DFT results

r²SCAN run on Cd4ZnS5 (R3m) finished: refractive indices for light polarised (across c) = 2.341, refractive indices for light polarised (along c) = 2.358
r²SCAN run on CaYAlO4 (I4mm) finished: refractive indices for light polarised (across c) = 1.943, refractive indices for light polarised (along c) = 1.974 [experiment: CaYAlO4 (I4/mmm): refractive index = 1.929 (at 589 nm, greatest principal value), refractive index = 1.9077 (at 589 nm, middle principal value)]
r²SCAN run on orthorhombic Ba2ScInS5 (#36) finished: refractive indices for light polarised (along a) = 2.409, refractive indices for light polarised (along b) = 2.333, refractive indices for light polarised (along c) = 2.317
r²SCAN run on hexagonal SrHfSi3O9 (#188) finished: refractive indices for light polarised (across c) = 1.663, refractive indices for light polarised (along c) = 1.677
r²SCAN run on hexagonal MoSe2 (molybdenum diselenide) (#187) finished: refractive indices for light polarised (across c) = 3.931, refractive indices for light polarised (along c) = 2.409 [experiment: MoSe2 (2H, P63/mmc): refractive index = 4.93 (at 590 nm, Kramers-Kronig reflectivity); MoSe2 (layered, uniaxial, P63/mmc): refractive index = 4.21 (at 1550 nm, in the basal plane, spectroscopic ellipsometry)]
r²SCAN run on tetragonal B2AsP (#115) finished: refractive indices for light polarised (across c) = 3.010, refractive indices for light polarised (along c) = 3.018
r²SCAN run on γ-lithium metaborate finished: refractive indices for light polarised (across c) = 1.670, refractive indices for light polarised (along c) = 1.690
r²SCAN run on orthorhombic CsTbSiS4 (#19) finished: refractive indices for light polarised (along a) = 2.162, refractive indices for light polarised (along b) = 2.121, refractive indices for light polarised (along c) = 1.953
r2SCAN and r2SCAN+rVV10 run on trigonal ZrWMoO8 (zirconium tungsten molybdate) (#156) finished: refractive indices for light polarised (across c) = 1.998, refractive indices for light polarised (along c) = 1.850
r²SCAN run on monoclinic CoSi3P3 (#4) finished: refractive indices for light polarised (along b) = 3.984, refractive indices for light polarised (at θ = 81° from z and φ = 0° from x) = 4.036, refractive indices for light polarised (at θ = 9° from z and φ = 180° from x) = 4.095
r²SCAN run on orthorhombic PtOF2 (#29) finished: refractive indices for light polarised (along a) = 2.557, refractive indices for light polarised (along b) = 1.980, refractive indices for light polarised (along c) = 2.537
r²SCAN run on YTa(PO4)2(SO4) (Cc) finished: refractive indices for light polarised (at θ = 9° from z and φ = 180° from x) = 1.650, refractive indices for light polarised (along b) = 1.661, refractive indices for light polarised (at θ = 81° from z and φ = 0° from x) = 1.674
r²SCAN run on cristobalite silicon dioxide (#92) finished: refractive indices for light polarised (across c) = 1.484, refractive indices for light polarised (along c) = 1.481 [experiment: refractive index = 1.486 (powder, at 589 nm, in the basal plane, grain immersion in white light), refractive index = 1.513 (keatite, at 589 nm, along c)]
r²SCAN run on BaGaAlO4 (C2) finished: refractive indices for light polarised (at θ = 37° from z and φ = 180° from x) = 1.722, refractive indices for light polarised (along b) = 1.743, refractive indices for light polarised (at θ = 53° from z and φ = 0° from x) = 1.755
r2SCAN and r2SCAN+rVV10 run on orthorhombic InAsSe3 (#36) finished: refractive indices for light polarised (along a) = 3.878, refractive indices for light polarised (along b) = 2.993, refractive indices for light polarised (along c) = 3.450
r²SCAN run on SrBi2Ta2O9 (Aea2) finished: refractive indices for light polarised (along a) = 2.265, refractive indices for light polarised (along b) = 2.240, refractive indices for light polarised (along c) = 2.274 [experiment: SrBi2Ta2O9 (Cmc21): refractive index = 2.25 (film, at 1064 nm)]
r²SCAN run on Mg2SiO4 (Cmc21) finished: refractive indices for light polarised (along a) = 1.778, refractive indices for light polarised (along b) = 1.749, refractive indices for light polarised (along c) = 1.742 [experiment: Mg2SiO4 (olivine): refractive index = 1.651 (at 589 nm, mean index)]
r²SCAN run on orthorhombic Ba5In4Te4S7 (#44) finished: refractive indices for light polarised (along a) = 2.547, refractive indices for light polarised (along b) = 2.384, refractive indices for light polarised (along c) = 2.342
r²SCAN run on NaSm3SiS7 (P63) finished: refractive indices for light polarised (across c) = 2.504, refractive indices for light polarised (along c) = 2.524
r²SCAN run on tetragonal GeS2 (germanium(IV) sulfide) (#122) finished: refractive indices for light polarised (across c) = 2.290, refractive indices for light polarised (along c) = 2.336 [experiment: GeS2 (amorphous): refractive index = 2.2 (at 589 nm)]
r2SCAN and r2SCAN+rVV10 run on SrAg2SnSe2S2 (C2) finished: refractive indices for light polarised (at θ = 53° from z and φ = 0° from x) = 2.439, refractive indices for light polarised (at θ = 37° from z and φ = 180° from x) = 2.684, refractive indices for light polarised (along b) = 2.788
r²SCAN run on α-boron trioxide finished: refractive indices for light polarised (across c) = 1.646, refractive indices for light polarised (along c) = 1.628 [experiment: refractive index = 1.653 (B2O3-I (trigonal), single crystal, at 589 nm, in the basal plane, immersion), refractive index = 1.632 (B2O3-I (trigonal), single crystal, at 589 nm, along c, immersion)]
r²SCAN run on orthorhombic La3BiO4Se3 (#38) finished: refractive indices for light polarised (along a) = 3.373, refractive indices for light polarised (along b) = 2.504, refractive indices for light polarised (along c) = 2.384
r²SCAN run on orthorhombic CsGeB3O7 (#33) finished: refractive indices for light polarised (along a) = 1.566, refractive indices for light polarised (along b) = 1.582, refractive indices for light polarised (along c) = 1.610